When Cs4Pu3O12 in C2/m is calculated with DFT (r2SCAN), the ΔEf is -2.4 eV/atom.
We ran DFT (r2SCAN) on YGa2 in P6/mmm (at p = 4 GPa) and found that its density of states within about 0.2 eV of the Fermi energy is 0.350 states/eV per atom, its Fermi velocity averaged over the Fermi surface is 6.941 10⁵ m/s, its intraband plasma frequency ωp (isotropic average) is 4.924 eV, its ωp (basal plane) is 5.179 eV, its c-axis Drude plasma frequency is 4.371 eV and its orientation-averaged ρλ product is 15.02 10⁻¹⁶ Ω m².
We ran DFT (r2SCAN) on alpha-Ta2C and found that its density of states within about 0.4 eV of the Fermi energy is 0.241 states/eV per atom, its intraband plasma frequency ωp (isotropic average) is 3.809 eV, its ωp (basal plane) is 3.664 eV, its c-axis Drude plasma frequency is 4.083 eV, its orientation-averaged ρλ product is 22.42 10⁻¹⁶ Ω m² and its resistivity–mean free path product in the basal plane is 24.09 10⁻¹⁶ Ω m².
We ran DFT-PBEsol on NiRu2Ga3 in P-3m1 and found that its compression modulus is 211 GPa.
We ran DFT (r2SCAN) on SrNiGe3 in I4mm and found that its mean atomic volume is 19 Å³/atom.
When AgF2 in Cmce is calculated with DFT (r2SCAN), the mean atomic volume is 14 Å³/atom. Experimentally, AgF2 (Pbca) has a volume of 13.59 Å³/atom (diffraction).
When TaBeB4 in P6/mmm is calculated with DFT-PBE, the mean atomic volume is 8 Å³/atom.
We ran DFT (r2SCAN) on LiZn4P3 in Cm and found that its density is 4.38 g/cm^3, its formation energy with respect to competing phases is 35 meV per atom and its cohesion energy is 2.59 eV/atom.
We ran DFT (r2SCAN) on Na3BO3 in Cmc21 and found that its magnetic moment is 0.0 μB/atom.
When zinc-blende GaAs in F-43m is calculated with DFT-PBEsol, the mean atomic volume is 23 Å³/atom. In the lab, GaAs (F-43m) shows a volume of 22.59 Å³/atom (diffraction).
When MnCrF4 in I41md is calculated with DFT (r2SCAN), the largest site-resolved magnetic moment is 4.22 μ_B, the net magnetization is 0.15 T and the min(E_non-FM) − EFM is -10 meV per magnetic atom.
When zinc-blende ZnS (at p = 6 GPa) is calculated with PBEsol+D3, the computed minimum vertical band gap is 2.788 eV. In the lab, ZnS (zinc-blende, F-43m) at ambient pressure shows a band gap of 3.67 eV (298 K, direct, optical absorption).
We ran DFT (r2SCAN) on LiAsO2 in Iba2 and found that its ε∞ is 3.05, its frequency of the lowest-lying optic mode at the zone centre is 61 cm^-1 and its maximum zone-center phonon frequency with LO-TO splitting is 853 cm^-1.
When cubic Na2S is calculated with DFT-PBEsol, the mean atomic volume is 23 Å³/atom. As measured, it has a volume of 23.39 Å³/atom (diffraction).
We ran r2SCAN+U on Na3CoAl2O6 in P-3m1 and found that its density is 4.11 g/cm^3 and its formation energy with respect to competing phases is 19 meV per atom.
When KNiCoF6 in P42/mmc is calculated with r2SCAN+U, the computed smallest direct gap is 1.62 eV.
We ran time-dependent r2SCAN on Al2WN4 in Fd-3m and found that its main peak position of the TDDFT energy-loss function is 24.8 eV.
When ThTe in P-6m2 is calculated with r2SCAN+rVV10, the transparency bandwidth above the lowest plasmon energy is 0.00 eV, the hyperbolic bandwidth is 0.00 eV, the chroma is 32, the perceptual lightness L* is 65, the a* is 24 and the yellowness (b*) is 22.
We ran DFT (r2SCAN) on Sr5La7Cu12O36 in P-42m and found that its largest site-resolved magnetic moment is 0.33 μ_B, its net magnetization is 0.00 T, its absolute value of the spin polarization at EF is 0.0 % and its min(E_non-FM) − EFM is -6 meV per magnetic atom.
When KBiTi2O6 in Pmm2 is calculated with r2SCAN+U, the density is 5.60 g/cm^3. Experiment gives K0.5Bi0.5TiO3 (alloy, tetragonal, P4mm) a density of 5.77 g/cm³ (ceramic, 298 K, X-ray density, powder XRD Rietveld).
When WO3 in P6mm is calculated with r2SCAN+U, the ΔEf is -2.2 eV/atom. Experiment gives WO3 (monoclinic, P21/c) a formation enthalpy of -842.7 kJ/mol (298 K).
When Hf3PtC in P4/mmm is calculated with DFT (r2SCAN), the density is 14.71 g/cm^3, the cohesion energy is 7.29 eV/atom and the DOS at the Fermi level is 0.56 per eV per atom.
We ran hybrid DFT (HSE06) on LaAg2GaS4 in I-42m and found that its mean atomic volume is 22 Å³/atom.
When Mn2Fe2Pt4B in P4/mmm is calculated with DFT (r2SCAN), the mean atomic volume is 14 Å³/atom.
We ran GFN1-xTB (tight binding) on B1 TiC (ε_biax = +1.2% in the (001) plane) and found that its mean atomic volume is 10 Å³/atom. Experiment gives unstrained TiC (Fm-3m) a volume of 10.13 Å³/atom (diffraction).
When L12 PtAu3(111) surface in Pm-3m is calculated with r2SCAN+rVV10, the workfunction is 5.4 eV.
When Ti5VSb2 in P-4m2 is calculated with DFT (r2SCAN), the magnetic moment is 0.0 μB/atom.
We ran DFT (r2SCAN) on LaRhZn2Al2 in Cmmm and found that its electrical resistivity due to phonon scattering at 300 K in the direction of highest conductivity, calculated with r²SCAN is 23.47 micro-ohm cm, its resistivity anisotropy ρ_max/ρ_min (r2SCAN) is 1.06, its phonon-limited resistivity at 77 K from the Ziman formula (r2SCAN) is 4.06 micro-ohm cm, its temperature coefficient of the phonon-limited resistivity at 300 K in r2SCAN is 0.36 % per K, its Drude momentum relaxation time at T = 300 K calculated with r²SCAN is 9.7 fs and its unscreened plasma frequency ωp from the r²SCAN functional is 4.59 eV.
When SrCa2FeTe4Cl in I4/mcm is calculated with DFT-PBE, the magnetic moment is 0.0 μB/atom.
We ran r2SCAN+rVV10 on NaB3O5 in I-42d and found that its density is 1.90 g/cm^3, its formation energy with respect to competing phases is 32 meV per atom and its cohesion energy is 6.36 eV/atom. When (Na2O)0.25(B2O3)0.75 (alloy, amorphous) is measured, the density is 2.266 g/cm³ (annealed glass, batch composition, Archimedes in kerosene).
When LiTi2N3 in Cmcm is calculated with r2SCAN+rVV10, the magnetic moment is 0.0 μB/atom.
When perovskite YGaO3 in Pnma is calculated with DFT (r2SCAN), the compression modulus is 200 GPa.